Computed values

Task: estimate the r2SCAN result for CdMgZnSSe2 (Cc) (-0.75% uniaxial strain along [010]).
Answer: length of lattice vector a 7.164 Å, b 12.23 Å, c lattice constant 7.153 Å, density 4.410 g/cm3, nearest-neighbor distance averaged over all atoms 2.430 Å and shortest Zn–neighbor distance in the first coordination shell 2.335 Å

Q: What does r2SCAN give for KInO2 (P63/mmc)?
A: The length of lattice vector a is 3.305 Å, the c lattice constant is 12.23 Å, the density is 5.337 g/cm3, the nearest-neighbor distance averaged over all atoms is 2.343 Å, the shortest K–neighbor distance in the first coordination shell is 2.707 Å and the distance from K to its farthest first-shell neighbor is 2.707 Å.

Q: What does HSE06 give for Na2ZnGe2Se6 (I4/mcm, #140)?
A: The length of lattice vector a is 7.924 Å and the c lattice constant is 18.958 Å.
In the lab, it shows a = 7.757, c = 18.734 Å (293 K, diffraction).

Task: estimate the r2SCAN result for Ca2Al3GaB4O14 (R3).
Answer: length of lattice vector a 4.843 Å, c lattice constant 47.02 Å, density 2.598 g/cm3 and nearest-neighbor distance averaged over all atoms 1.537 Å

Task: estimate the r2SCAN result for a niobium dopant on a zirconium site (3-fold site) in ZrMoCN (P3, #143) (1 of 9 replaced).
Answer: length of lattice vector a 5.337 Å, c lattice constant 5.891 Å, avg. dopant–NN distance (3 neighbors) 2.117 Å and change in average atomic volume -0.694 %

Q: What does r2SCAN give for a sulfur dopant on a chlorine site (site 1 of 2) in Zr6NiCl15 (Im-3m, #229) (1 of 30 replaced)?
A: The length of lattice vector a is 10.24 Å, the avg. dopant–NN distance (2 neighbors) is 2.473 Å and the change in average atomic volume is -0.292 %.

Q: What does r²SCANh give for CsLu7Se11 (Cmce)?
A: The length of lattice vector a is 15.989 Å, the b is 13.896 Å and the c lattice constant is 19.572 Å.
In the lab, it shows a = 15.849, b = 13.858, c = 19.509 Å (293 K, diffraction, on the paper's own axes).

Q: What does r2SCAN give for a selenium dopant on a bismuth site in Ba5Bi2O2 (C2/m, #12) (1 of 8 replaced)?
A: The length of lattice vector a is 14.37 Å, the b is 5.534 Å, the c lattice constant is 8.158 Å, the avg. dopant–NN distance (8 neighbors) is 3.528 Å and the change in average atomic volume is -1.255 %.

Task: estimate the r2SCAN result for CaBiO3 (R3, #146) (pressurized to 15 GPa).
Answer: length of lattice vector a 5.758 Å, c lattice constant 13.62 Å, density 7.564 g/cm3, nearest-neighbor distance averaged over all atoms 2.120 Å, shortest O–neighbor distance in the first coordination shell 2.034 Å and distance from O to its farthest first-shell neighbor 2.277 Å

Task: estimate the PBEsol result for As2SiO5 (Cmc2_1, #36) (remark: doubtful).
Answer: length of lattice vector a 17.05 Å

Q: What does r2SCAN give for In3Al3As4Sb2 (Cm, #8)?
A: The length of lattice vector a is 15.87 Å, the b is 4.260 Å and the c lattice constant is 10.21 Å.

Q: What does r2SCAN give for LaRuGeSi2 (Fmm2, #42)?
A: The length of lattice vector a is 6.066 Å, the b is 6.075 Å, the c lattice constant is 10.16 Å, the density is 6.545 g/cm3, the nearest-neighbor distance averaged over all atoms is 2.532 Å and the average distance from La to its 17 nearest neighbors is 3.317 Å.

Q: What does r2SCAN give for an indium dopant on a germanium site (site 8 of 9) in Ge9Si7 (Cm, #8) (1 of 18 replaced)?
A: The length of lattice vector a is 13.12 Å, the b is 3.930 Å, the c lattice constant is 13.75 Å, the avg. dopant–NN distance (4 neighbors) is 2.579 Å and the change in average atomic volume is 1.449 %.

Q: What does r²SCAN+D3(BJ) give for As substituting for S (site 3 of 3) in Sn2S3Se (Cm) (5.56% As)?
A: The length of lattice vector a is 13.52 Å, the b is 3.729 Å, the c lattice constant is 6.442 Å, the avg. dopant–NN distance (3 neighbors) is 2.674 Å and the change in average atomic volume is -0.574 %.

Task: estimate the PBE0 result for AlB2-type holmium diboride.
Answer: length of lattice vector a 3.274 Å and c lattice constant 3.814 Å
In the lab, it shows a = 3.279, c = 3.811 Å (AlB2 type, X-ray powder diffraction).

Q: What does r2SCAN give for LaYV2O8 (I-4m2, #119)?
A: The length of lattice vector a is 7.303 Å, the c lattice constant is 6.412 Å, the density is 4.445 g/cm3, the nearest-neighbor distance averaged over all atoms is 1.823 Å, the shortest La–neighbor distance in the first coordination shell is 2.415 Å and the distance from La to its farthest first-shell neighbor is 2.540 Å.